Ag2Cr2O7 (C2/m) / DFT-r2SCAN / phonon cut-off frequency ν_max: 979 1/cm / highest longitudinal-optic mode frequency at the Brillouin zone centre: 975 1/cm / average phonon frequency: 352 1/cm / first-moment Debye temperature: 676 K / largest frequency gap in the phonon band structure: 305 1/cm / phonon zero-point energy E_ZP: 65.5 meV atom⁻¹
CaMgPt (Pnma) / DFT-r2SCAN / phonon cut-off frequency ν_max: 281 1/cm / average phonon frequency: 158 1/cm / first-moment Debye temperature: 303 K / largest frequency gap in the phonon band structure: 33 1/cm / phonon zero-point energy E_ZP: 29.3 meV atom⁻¹ / mass-specific isochoric heat capacity at 298 K: 0.272 J/g·K
orthorhombic LaGaO3 (Pnma) / DFT-r2SCAN / phonon cut-off frequency ν_max: 708 1/cm / average phonon frequency: 314 1/cm / first-moment Debye temperature: 602 K / largest frequency gap in the phonon band structure: 18 1/cm / phonon zero-point energy E_ZP: 58.4 meV atom⁻¹ / mass-specific isochoric heat capacity at 298 K: 0.393 J/g·K
tetragonal Nd₂AlO₃N (I4mm) / DFT-r2SCAN / phonon cut-off frequency ν_max: 783 1/cm / highest longitudinal-optic mode frequency at the Brillouin zone centre: 751 1/cm / average phonon frequency: 347 1/cm / first-moment Debye temperature: 666 K / largest frequency gap in the phonon band structure: 0 1/cm / phonon zero-point energy E_ZP: 64.5 meV atom⁻¹
monoclinic Pt₆Si₅ (P2₁/m) / DFT-r2SCAN / phonon cut-off frequency ν_max: 475 1/cm / average phonon frequency: 203 1/cm / first-moment Debye temperature: 389 K / largest frequency gap in the phonon band structure: 11 1/cm / phonon zero-point energy E_ZP: 37.7 meV atom⁻¹ / mass-specific isochoric heat capacity at 298 K: 0.189 J/g·K
La2PN (P2/c) / DFT-r2SCAN / phonon cut-off frequency ν_max: 451 1/cm / highest longitudinal-optic mode frequency at the Brillouin zone centre: 438 1/cm / average phonon frequency: 197 1/cm / first-moment Debye temperature: 378 K / largest frequency gap in the phonon band structure: 0 1/cm / phonon zero-point energy E_ZP: 36.6 meV atom⁻¹
triclinic ZnVSF₅ (P1̄) / r2SCAN+U / phonon cut-off frequency ν_max: 699 1/cm / highest longitudinal-optic mode frequency at the Brillouin zone centre: 698 1/cm / average phonon frequency: 275 1/cm / first-moment Debye temperature: 527 K / largest frequency gap in the phonon band structure: 6 1/cm / phonon zero-point energy E_ZP: 51.1 meV atom⁻¹
MnV2TeO7 (P-1) / r2SCAN+U / phonon cut-off frequency ν_max: 933 1/cm / highest longitudinal-optic mode frequency at the Brillouin zone centre: 933 1/cm / average phonon frequency: 376 1/cm / first-moment Debye temperature: 722 K / largest frequency gap in the phonon band structure: 44 1/cm / phonon zero-point energy E_ZP: 70.0 meV atom⁻¹
CeSiO4 (I41/amd) / DFT-r2SCAN / phonon cut-off frequency ν_max: 1019 1/cm / highest longitudinal-optic mode frequency at the Brillouin zone centre: 1018 1/cm / average phonon frequency: 423 1/cm / first-moment Debye temperature: 811 K / largest frequency gap in the phonon band structure: 212 1/cm / phonon zero-point energy E_ZP: 78.6 meV atom⁻¹
orthorhombic W₂O₃(PO₄)₂ (Pnma) / DFT-r2SCAN / phonon cut-off frequency ν_max: 1254 1/cm / average phonon frequency: 491 1/cm / first-moment Debye temperature: 942 K / largest frequency gap in the phonon band structure: 102 1/cm / phonon zero-point energy E_ZP: 91.4 meV atom⁻¹ / mass-specific isochoric heat capacity at 298 K: 0.403 J/g·K
monoclinic YCo₃O₆ (C2/m) / r2SCAN+U / phonon cut-off frequency ν_max: 713 1/cm / highest longitudinal-optic mode frequency at the Brillouin zone centre: 713 1/cm / average phonon frequency: 436 1/cm / first-moment Debye temperature: 836 K / largest frequency gap in the phonon band structure: 29 1/cm / phonon zero-point energy E_ZP: 81.1 meV atom⁻¹
rhombohedral CsBrF₆ (R3̄) / DFT-r2SCAN / phonon cut-off frequency ν_max: 592 1/cm / highest longitudinal-optic mode frequency at the Brillouin zone centre: 589 1/cm / average phonon frequency: 218 1/cm / first-moment Debye temperature: 417 K / largest frequency gap in the phonon band structure: 171 1/cm / phonon zero-point energy E_ZP: 40.5 meV atom⁻¹
tetragonal La₂Pt₂O₅ (P4₂/m) / DFT-r2SCAN / phonon cut-off frequency ν_max: 611 1/cm / highest longitudinal-optic mode frequency at the Brillouin zone centre: 611 1/cm / average phonon frequency: 305 1/cm / first-moment Debye temperature: 585 K / largest frequency gap in the phonon band structure: 56 1/cm / phonon zero-point energy E_ZP: 56.7 meV atom⁻¹
orthorhombic YAgBi₂S₅ (Cmc2₁) / r2SCAN+rVV10 / phonon cut-off frequency ν_max: 334 1/cm / highest longitudinal-optic mode frequency at the Brillouin zone centre: 334 1/cm
tetragonal Ba₃Lu₂O₇ (I4/mmm) / DFT-r2SCAN (remark: has imaginary modes; may be too low, without LO-TO splitting) / phonon cut-off frequency ν_max: 648 1/cm
monoclinic Ag₃P₁₁ (Cm) / DFT-r2SCAN / phonon cut-off frequency ν_max: 485 1/cm / average phonon frequency: 256 1/cm / first-moment Debye temperature: 492 K / largest frequency gap in the phonon band structure: 31 1/cm / phonon zero-point energy E_ZP: 47.7 meV atom⁻¹ / mass-specific isochoric heat capacity at 298 K: 0.451 J/g·K
MnGa4 (Im-3m) / DFT-r2SCAN / phonon cut-off frequency ν_max: 349 1/cm / average phonon frequency: 172 1/cm / first-moment Debye temperature: 330 K / largest frequency gap in the phonon band structure: 15 1/cm / phonon zero-point energy E_ZP: 32.0 meV atom⁻¹ / mass-specific isochoric heat capacity at 298 K: 0.348 J/g·K [lab value: Debye temperature 389 K (cubic PtHg4 type, calorimetric, relaxation calorimetry)]
Zn2P2S6 (R-3) / r2SCAN+rVV10 / phonon cut-off frequency ν_max: 602 1/cm / highest longitudinal-optic mode frequency at the Brillouin zone centre: 598 1/cm / average phonon frequency: 255 1/cm / first-moment Debye temperature: 489 K / largest frequency gap in the phonon band structure: 109 1/cm / phonon zero-point energy E_ZP: 47.5 meV atom⁻¹
monoclinic FeTaO₄ (P2/c) / r2SCAN+U / phonon cut-off frequency ν_max: 826 1/cm / average phonon frequency: 377 1/cm / first-moment Debye temperature: 723 K / largest frequency gap in the phonon band structure: 0 1/cm / phonon zero-point energy E_ZP: 70.1 meV atom⁻¹ / mass-specific isochoric heat capacity at 298 K: 0.373 J/g·K
BaErAgS3 (C2/m) / DFT-r2SCAN / phonon cut-off frequency ν_max: 297 1/cm / highest longitudinal-optic mode frequency at the Brillouin zone centre: 297 1/cm / average phonon frequency: 150 1/cm / first-moment Debye temperature: 288 K / largest frequency gap in the phonon band structure: 15 1/cm / phonon zero-point energy E_ZP: 27.9 meV atom⁻¹
orthorhombic RbAlSiO₄ (Pna2₁) / DFT-r2SCAN / phonon cut-off frequency ν_max: 1170 1/cm / highest longitudinal-optic mode frequency at the Brillouin zone centre: 1170 1/cm / average phonon frequency: 451 1/cm / first-moment Debye temperature: 866 K / largest frequency gap in the phonon band structure: 185 1/cm / phonon zero-point energy E_ZP: 83.9 meV atom⁻¹
trigonal InCrTeO₆ (P3̄1c) / r2SCAN+U / phonon cut-off frequency ν_max: 742 1/cm / average phonon frequency: 407 1/cm / first-moment Debye temperature: 780 K / largest frequency gap in the phonon band structure: 79 1/cm / phonon zero-point energy E_ZP: 75.6 meV atom⁻¹ / mass-specific isochoric heat capacity at 298 K: 0.412 J/g·K
type-IV clathrate Si (P6/mmm) / DFT-r2SCAN / phonon cut-off frequency ν_max: 508 1/cm / average phonon frequency: 325 1/cm / first-moment Debye temperature: 624 K / largest frequency gap in the phonon band structure: 17 1/cm / phonon zero-point energy E_ZP: 60.5 meV atom⁻¹ / mass-specific isochoric heat capacity at 298 K: 0.712 J/g·K [lab value: Si (Fd-3m): Debye temperature 640 K (bulk value)]
monoclinic Sr₂Ag₂RuO₆ (C2/m) / DFT-r2SCAN (remark: has imaginary modes; may be too low, without LO-TO splitting) / phonon cut-off frequency ν_max: 666 1/cm